Reported measurements

When Tb11Pd4In9 (Cmmm, Z = 2, powder XRD) is measured, the volume of the conventional unit cell is 1168 Å³.
Researchers measured La4Se3O4 (Amm2, 22 atoms per cell, 298 K, diffraction) and found that its volume of the conventional unit cell is 462.4 Å³.
When GdN (NaCl type, Fm-3m, 8 atoms per cell) is measured, the volume of the conventional unit cell is 124.3 Å³.
Researchers measured LaMg (CsCl type, Pm-3m, Z = 1, 298 K) and found that its volume of the conventional unit cell is 62.33 Å³.
When BaGaSiH (P3m1, Z = 1, powder, diffraction) is measured, the volume of the conventional unit cell is 82.79 Å³.
Researchers measured TbMn6Ge6 (P6/mmm, Z = 1) and found that its volume of the conventional unit cell is 193.7 Å³.
When ZnAl2S4 (α, spinel, Fd-3m, Z = 8) is measured, the volume of the conventional unit cell is 996.4 Å³.
Researchers measured FeH12C4NCl4 (Pma2, 44 atoms per cell, 295 K, diffraction) and found that its volume of the conventional unit cell is 593.9 Å³.
Researchers measured KVPO5 (Pna21, Z = 8, diffraction) and found that its volume of the conventional unit cell is 854.3 Å³.
When TiS (NiAs type, P63/mmc, Z = 2, 298 K) is measured, the volume of the conventional unit cell is 60.13 Å³.
Researchers measured CaMg(CO3)2 (dolomite, R-3, hexagonal axes, Z = 3) and found that its volume of the conventional unit cell is 323.6 Å³.
Researchers measured MgAg (CsCl type (B2), Pm-3m, Z = 1) and found that its volume of the conventional unit cell is 36.1 Å³.
Researchers measured BaMnSnSe4 (Fdd2, 224 atoms per cell, 298 K, diffraction) and found that its volume of the conventional unit cell is 6816 Å³.
Researchers measured MgCr2O4 (cubic spinel, Fd-3m, Z = 8, 57.1 K, synchrotron X-ray powder diffraction) and found that its volume of the conventional unit cell is 577.7 Å³.
Researchers measured CoFe2O4 (Fd-3m, 56 atoms per cell, powder X-ray diffraction) and found that its volume of the conventional unit cell is 588.7 Å³.
When Y3Ga5O12 (cubic, Ia-3d, 160 atoms per cell) is measured, the volume of the conventional unit cell is 1850 Å³.
When Ti3SiC2 (P63/mmc, 12 atoms per cell, diffraction) is measured, the volume of the conventional unit cell is 144.7 Å³.
Researchers measured MgO (Fm-3m, 8 atoms per cell, 298 K, diffraction) and found that its volume of the conventional unit cell is 74.62 Å³.
Researchers measured SmVO4 (ZrSiO4 type, I41/amd, Z = 4) and found that its volume of the conventional unit cell is 331 Å³.
When NbS (NiAs type, P63/mmc, Z = 2, 298 K) is measured, the volume of the conventional unit cell is 61.67 Å³.
Researchers measured RbEu3F10 (Fm-3m, Z = 8, diffraction) and found that its volume of the conventional unit cell is 1661 Å³.
When K2PtF6 (P-3m1, 9 atoms per cell, diffraction) is measured, the volume of the conventional unit cell is 133.3 Å³.
When V2Ga5 (P4/mbm, Z = 2, single crystal, 150 K, single-crystal X-ray diffraction) is measured, the volume of the conventional unit cell is 217.9 Å³.
Researchers measured TiCoGe (Fe2P type, P-62m, Z = 3) and found that its volume of the conventional unit cell is 125 Å³.